DFT results

As measured, SrSnO3 (Pnma) has a surface ionisation energy of 7.923 eV (film, 11 nm, in situ UPS). We ran DD-RSH-CAM, as a correction to r2SCAN on a (100) slab of cubic SrSnO$_{3}$ (#221) (remark: from the mean of two faces 0.8 eV apart) and found that its surface electron affinity by DD-RSH-CAM is 1.92 eV and its surface ionisation energy by DD-RSH-CAM at the most stable face is 6.58 eV.